Cadmium's first ionization energy is 8.99 eV.

Es has a first ionization energy of 6.37 eV.

The element iodine has a first ionization energy of 10.45 eV.

Tables give the first ionization energy of arsenic as 9.79 eV.